Compound & Space group & Case & Theory & Remark & Result & lab value \\
\hline
Mg2TiSn & #123 & - & MACE-MPA-0 (machine-learned potential) & - & lowest q = 0 optical phonon frequency ν_opt (minus sign if imaginary) 143.1 1/cm & - \\
N & #167 & 0.5 GPa & optPBE-vdW & doubtful: the pseudopotential, basis or grid may have caused an error & theoretical energy band gap 6.9 eV & N2 (Pa-3): optical gap = 8.5 eV (film, 6 K, VUV absorption) \\
Sr2SnSbSe5 & #36 & - & r²SCAN+rVV10 & - & volume 28 Å³ per atom & - \\
Y3Ru2In & #123 & (110)-plane biaxial strain: -2% & BEEF-vdW & - & density of states N(E) averaged over approximately EF ± 0.2 eV 0.550 states/eV per atom; strain energy Es 7.828 meV per atom; avg. in-plane stress (+ = tension) -2.866 GPa & - \\
MgTiSn(PO4)3 & #161 & - & r²SCAN+U & - & hole effective density of states (Nv) at 300 K 1e+21 cm⁻³; VB1–VB2 splitting in the spin channel of the VBM 0.00 eV; splitting between the highest spin-up and highest spin-down valence states 2.68 eV & - \\
AgPtF5 & C2/c & - & r²SCAN & - & E_hull 33 meV per atom; E_coh per atom 3.27 eV/atom; density 6.25 g/cm^3; formation energy per atom including spin-orbit coupling -1.444 eV/atom & - \\
Hf2NiGa3 & Cm & - & r²SCAN & - & elastic stiffness C46 -5.4 GPa & - \\
PdGa2 & Fm-3m & - & r²SCAN & - & magnetization M 0.0 μB/atom & - \\
ordered NbGa0.5Al1.5 & #166 & - & HSE03 & doubtful & density of states N(E) averaged over approximately EF ± 0.2 eV 0.521 states/eV per atom & - \\
HfNi5 & F-43m & - & r²SCAN & - & real part of the dielectric function at 633 nm -11; Im(ε) at 633 nm 24 & - \\
CdSbP & #5 & missing cadmium atom (v_Cd), 2b (0 0.31 0.5), allowed μi giving the lowest defect E_form & r²SCAN+rVV10 with HSE06 band edges & further charges may be stable & formation energy ΔEf with the Fermi level at the center of the bandgap 1.45 eV & - \\
YS on ZnO(0001) & - & - & r²SCAN with HSE06 band edges & this method failed its lab check & Schottky barrier height for electrons -0.89 eV; Schottky barrier height for holes 3.39 eV & - \\
Ba3Al4O9 & #2 & T/K = 300 & r²SCAN & - & κL,a 2.3 W m-1 K-1; lattice thermal conductivity along the b axis 2.6 W m-1 K-1; c-axis phonon thermal conductivity kph 2.9 W m-1 K-1 & - \\
CuRh2Al & #225 & - & LDA & - & volume 13 Å³ per atom & - \\
Fr2AmO4 & #139 & - & r²SCAN shifted to the HSE06 gap & - & zero-frequency electronic refractive index 2.19; ε∞ 4.78; index of refraction at 589 nm 2.70; long-wavelength Δn 0.316; birefringence Δn at 589 nm 1.464; direct absorption onset at α = 1 μm⁻¹ 1.82 eV & - \\
ordered Ba0.75Sr0.25Si2 & #155 & - & r²SCAN & - & volume 25 Å³ per atom & - \\
Ti2Ir3Sn2 & R3m & - & r²SCAN & - & number of electrons in occupied 3d states per Ti atom 2.8; centre of gravity of the occupied Ti 3d states with respect to the Fermi energy -2.97 eV; number of electrons in occupied 5d states per Ir atom 8.1; centre of gravity of the occupied Ir 5d states with respect to the Fermi energy -3.85 eV; number of electrons in occupied 5s states per Sn atom 1.4; centre of gravity of the occupied Sn 5s states with respect to the Fermi energy -9.23 eV & - \\
LaMgGa3 & #63 & - & r²SCAN & - & CIELAB lightness 76; a* value 1; CIELAB b* (+ yellow, − blue) -4; C* (CIELAB color) 4 & - \\
Ti4SnC2Sb & #187 & - & r²SCAN & - & tin electric field gradient (Vzz) -30.3 ×10²¹ V/m²; EFG asymmetry (Sn) 0.00; carbon electric field gradient (Vzz) 0.14 ×10²¹ V/m²; EFG asymmetry (C) 0.00; antimony electric field gradient (Vzz) -25.7 ×10²¹ V/m²; EFG asymmetry (Sb) 0.00 & - \\
ZrCu5 & #191 & - & r²SCAN & - & formation energy -0.1 eV/atom & - \\
TaRh2 & #63 & (010)-plane biaxial strain: -2.4% & GGA-PBEsol & - & lowest q = 0 optical phonon frequency ν_opt (minus sign if imaginary) 95.45 1/cm & - \\
Bi2Cu2PuO4S2 & I4/mmm & - & r²SCAN & - & magnitude of ms(Pu) with SOC 3.63 μ_B; spin contribution to the total magnetic moment with SOC 3.88 μB per formula unit & - \\
SrPtSbO6 & #149 & - & r²SCAN & - & free-carrier plasma energy without interband screening 0.93 eV; minimum unscreened ħω_p over polarizations 0.82 eV; energy of the lowest-lying plasmon 0.91 eV; spectral width of the transmission window above the plasmon 0.23 eV; absorptance averaged over the solar spectrum in the opaque limit 85 %; visible light transmission (VLT) through a 10 nm film 92 % & - \\
NbHTeSe & #160 & - & r²SCAN & - & r²SCAN energy gap without spin-orbit interaction 1.30 eV & - \\
Li2ZnF4 & #12 & - & r²SCAN & - & lithium electric field gradient (Vzz) 0.09 ×10²¹ V/m²; EFG asymmetry (Li) 0.89; absolute value of the nuclear quadrupole coupling constant of lithium 0.087 MHz; highest Li NQR frequency 0.049 MHz; zinc electric field gradient (Vzz) 3.17 ×10²¹ V/m²; EFG asymmetry (Zn) 0.47 & - \\
ordered Sr0.5Ca0.5InBr3 & #146 & - & r²SCAN+rVV10 & - & shortest Ca–Br bond length 2.86 angstrom; shortest Sr–Br bond length 2.99 angstrom; shortest In–Br bond length 3.29 angstrom & - \\
Ba2TiSe4 & P21/m & at 600 K & r²SCAN+rVV10 & - & 50% thermal conductivity accumulation frequency at 100 nm grain size 30 1/cm; 90% thermal conductivity accumulation frequency at 100 nm grain size 109 1/cm & - \\
half-Heusler NiZnSb & - & - & r²SCAN & - & dω/dP of the highest-frequency phonon 4.2 cm-1/GPa; −∂ln ν/∂ln V for the topmost phonon mode 2.21; lowest mode Grüneisen parameter γi, excluding modes below 50 cm-1 2.21; B 111 GPa & - \\
BaSe2O6 & #146 & - & SevenNet-0+D3(BJ) (machine-learned potential) & - & C44 1.67 GPa; largest normal-mode wavenumber at the simulation cell's Brillouin-zone center 833.8 1/cm; Poisson's ratio (Voigt–Reuss–Hill average) 0.342 & - \\
Ag2Zn7Ga2 & C2/m & - & r²SCAN & - & reflectivity at 450 nm 75 %; reflectivity at 550 nm 75 %; reflectivity at 633 nm 75 %; reflectivity at 650 nm 75 % & - \\
Ti4Fe2In5 & #10 & - & r²SCAN & - & average Bader charge of Ti 1.17 e; average Bader charge of Fe -1.18 e; average Bader charge of In -0.46 e & - \\
EuAgAs & #194 & - & r²SCAN & - & Eu 5d partial density of states at the Fermi level per eV per Eu atom 0.089; Eu 4f partial density of states at the Fermi level per eV per Eu atom 0.16; Ag 4d partial density of states at the Fermi level per eV per Ag atom 0.011; As 4s partial density of states at the Fermi level per eV per As atom 0.004; As 4p partial density of states at the Fermi level per eV per As atom 0.035 & - \\